GaInIrO$_{6}$ [P$\bar{3}$1c] by hybrid DFT (HSE06) => calculated least direct gap 1.66 eV
BeCd$_{3}$S$_{4}$ [I$\bar{4}$2m] by DFT (r2SCAN) (remark: without LO-TO splitting) => highest zone-center phonon frequency 486 cm⁻¹
Mg$_{5}$Rh$_{6}$V [Cmmm] by DFT (r2SCAN) => shear modulus 71.9 GPa, Young's modulus 184 GPa, Poisson ratio 0.28, density 7.56 g/cm³, hydrostatic bulk modulus 141 GPa, universal anisotropy index 0.06
Co2N [Pnnm] by MS-PBEl => volume 8.9 Å³ per atom [experiment: volume 9.52 Å³/atom (diffraction)]
K$_{3}$S$_{4}$V [Pnma] by hybrid DFT (HSE06) => calculated band gap 2.60 eV
Cu$_{4}$Ga$_{2}$NiPt$_{5}$ [C2/m], at 12 GPa by DFT (r2SCAN) => longest distance from Ni to its first shell of neighbours 2.679 Å, change in volume -4.954 %
Pb3Mg2Se2Te3 [Imm2] by PET-MAD-S 1.6 (machine-learned potential) => lowest optical phonon at the zone centre (negative if imaginary) -110.7 cm⁻¹
Cu$_{2}$Sr$_{2}$Zn$_{15}$ [R$\bar{3}$m] by DFT (r2SCAN) => states at the Fermi level 0.33 per eV per atom